r²SCAN predicts that SrAcAl3O7 in Cmm2 (at 300 K) has a κ_lat (a axis) of 3.6 W/(m K), a LTC along the b-axis of 4.3 W/(m K) and a κph ∥ c of 3.6 W/(m K).

r²SCAN gives KSbO2 in C2/c an electron Fröhlich coupling constant of 2.51, an electron-polaron binding energy Eb of 121 meV, an electron-polaron mass m_pol of 1.1 m_e, a Fröhlich electron-phonon coupling parameter for holes of 5.65 and a ⟨ħω_LO⟩ of 46 meV.

r²SCAN gives Sc3HfAu4 in R-3m a shortest Hf–Au distance of 2.88 angstrom and a shortest Sc–Au distance of 2.90 angstrom.

r²SCAN predicts that Sr2NpO5(OH) in P1 has an electron DOS effective mass of 29 m_e, a CB effective density of states at 300 K of 3.9e+21 per cm³, an energy separation between the two lowest conduction bands of 0.65 eV, a hole effective mass mh* of 7.0 m_e, a hole density-of-states effective mass of 12 m_e and a valence band effective density of states Nv at 300 K of 1.1e+21 per cm³.

HISS predicts that MgCu2GeTe4 in I-42m has a calculated Eg (direct) of 1.435 eV and a harmonic mean of the directional hole effective masses of 0.241 m_e.

HSE06 predicts that BaMgAu2Zn in I-4m2 has a calculated band-gap energy of 0.00 eV.

r²SCAN+U shifted to the HSE06 gap predicts that LiNiF4 in C2/m has a refractive index at 589 nm in a direction 30° from the a axis of 1.52, a n at 589 nm along the indicatrix axis 33° from the crystallographic c axis of 1.76 and a refractive index for 589 nm light polarised parallel to the b-axis of 1.82.

PET-OMAD-S (machine-learned potential) gives rock-salt indium phosphide (remark: without LO-TO splitting) a highest phonon wavenumber at q = 0 (without LO–TO splitting) of 172 1/cm. In the lab, InP (zinc blende, F-43m) shows a highest zone-centre phonon of 302 cm⁻¹ (confocal micro-Raman).

DD-RSH-CAM predicts that the Cl_{Se} defect in CsTeSe3 in P2_1/c (site 4e at 0.35 0.01 0.71) (remark: further charges may be stable) has a (+/-) defect level above the top of the valence band of 0.51 eV and a (+/-) defect level below the bottom of the conduction band of 0.98 eV.

r²SCAN gives BaHf(AsO4)2 in P-3 a number of electrons in occupied 5p states per Ba atom of 6.0, an occupied Ba 5p band center relative to the valence band maximum of -10.35 eV, a number of electrons in occupied 5d states per Hf atom of 1.7, an occupied Hf 5d band center relative to the valence band maximum of -3.61 eV, a number of electrons in occupied 4s states per As atom of 0.5 and an occupied As 4s band center relative to the valence band maximum of -8.17 eV.

MACE-MPA-0 (machine-learned potential) predicts that AgTlTe in P4/nmm has a G_VRH of 4.48 GPa, an aggregate Young's modulus Y (VRH) of 12.68 GPa, a relative energy vs. the Pnma polymorph of -1.83 meV/atom, a Poisson's ratio (Voigt–Reuss–Hill average) of 0.414, a polycrystalline longitudinal elastic wave velocity vl of 1.946 km/s and an aggregate shear-wave velocity VS of 0.745 km/s.

r²SCAN+rVV10 gives Cs6MnTe4 in P6_3mc a Mn magnetic moment of 4.43 Bohr magnetons.

HSE06 predicts that Ni6AgAu in P4/mmm (no spin) has a volume per atom of 12.2 A^3/atom.

r²SCAN predicts that GaAl3PAs3 in Cm (-1.5% biaxial strain in the (010) plane) has a ΔE vs. the undeformed cell of 5.332 meV/atom and a direction-averaged in-plane stress σip (positive for tension) of -2.592 GPa.

r²SCAN predicts that MoNi9Sn2 in P4/mmm has a magnitude of the Mo spin magnetic moment with spin-orbit coupling of 0.27 Bohr magnetons and a total spin mag. moment incl. SO coupling of 0.75 μB per formula unit.

HSE06 gives holes in Nd2HgO4 in C2/m a thermopower S with 1e+18 carriers/cm³ at 300 K of 720 μV K⁻¹, a thermopower S with 1e+19 carriers/cm³ at 300 K of 522 μV K⁻¹, a thermopower S with 1e+20 carriers/cm³ at 300 K of 327 μV K⁻¹ and a thermopower S with 1e+21 carriers/cm³ at 300 K of 145 μV K⁻¹.

LDA gives Sn3GeSe4 in Pm a softest optical mode frequency at q = 0 (negative if unstable) of 32.74 1/cm.

r²SCAN+U gives Cu2FeO2(BO3) ludwigite a Fe-site Vzz of -3.57 ×10²¹ V/m², an EFG asymmetry (Fe) of 0.76, a B-site Vzz of 2.59 ×10²¹ V/m², an EFG asymmetry (B) of 0.05, a B quadrupolar coupling constant CQ (absolute value) of 2.54 MHz and a maximum boron nuclear quadrupole resonance (NQR) frequency of 1.27 MHz.

r²SCAN gives VCoNiAl in F-43m an average net Bader charge per V atom of 1.00 e, an average net Bader charge per Co atom of -1.30 e, an average net Bader charge per Ni atom of -1.48 e and an average net Bader charge per Al atom of 1.78 e.

r²SCAN gives MgCd2O3 in Cc an electron DOS effective mass of 0.22 m_e, a CB effective density of states at 300 K of 2.5e+18 per cm³, an energy separation between the two lowest conduction bands of 4.32 eV, a hole effective mass mh* of 2.5 m_e, a hole density-of-states effective mass of 3.1 m_e and a valence band effective density of states Nv at 300 K of 1.3e+20 per cm³.

HSE06 predicts that KMoF4 in P-1 has a magnitude of the largest Mo magnetic moment within atomic spheres of 1.71 Bohr magnetons.

vdW-DF3-opt2 gives Nb2Mo2CN3 in P2/m an enthalpy of formation of -0.84 eV atom⁻¹.

DD-r²SCANH gives Al3NO7 in R3m a calculated Eg (direct) of 6.060 eV.

DD-r²SCANH gives lithium tetracyanoborate in P-43m a difference between the lowest direct and fundamental band gaps (E_dir − Eg) in DD-r2SCANH of 0.13 eV.

r²SCAN with HSE06 band edges gives the Zr_{Sc} defect in Y2ScInS6 in R3 (in the growth that favours it most) a formation energy with the Fermi level at midgap of -0.47 eV.

HSE06 with spin–orbit coupling predicts that electrons in Cu2SiS3 in Imm2 has a thermopower S with 1e+18 carriers/cm³ at 900 K of -633 μV K⁻¹, a thermopower S with 1e+19 carriers/cm³ at 900 K of -456 μV K⁻¹, a thermopower S with 1e+20 carriers/cm³ at 900 K of -263 μV K⁻¹ and a thermopower S with 1e+21 carriers/cm³ at 900 K of -101 μV K⁻¹.

MACE-MPA-0 (machine-learned potential) gives V3Se4 in C2/m an enthalpy of formation of -0.72 eV atom⁻¹.

r²SCAN gives PdAu2O4 in P4/ncc (remark: metallic, and in good metals electrons carry most of the heat) a B/G of 3.66, a vl of 4.56 km/s, a transverse wave speed cT of 2.04 km/s, an average sound speed v_avg of 2.30 km/s, a ΘD of 293 K and a minimum phonon thermal conductivity of 0.88 W/(m K).

HSE06 predicts that In2Ga3Al3As8 in P3m1 has a calculated Eg (direct) of 1.173 eV and a harmonic mean of the directional hole effective masses of 0.216 m_e.

r²SCAN gives Ba6PtTi5O18 in P3m1 an electron DOS effective mass of 7.4 m_e, a CB effective density of states at 300 K of 5.1e+20 per cm³, an energy separation between the two lowest conduction bands of 0.03 eV, a hole effective mass mh* of 5.1 m_e, a hole density-of-states effective mass of 10 m_e and a valence band effective density of states Nv at 300 K of 8.2e+20 per cm³.

r²SCAN+SOC predicts that Mg3CuGa3Ge2 in P-62m has a volume per atom of 17.3 A^3/atom.

HSE06 gives P_{i} diffusion in zinc telluride (1+ charge state) a 3D migration barrier of 0.86 eV.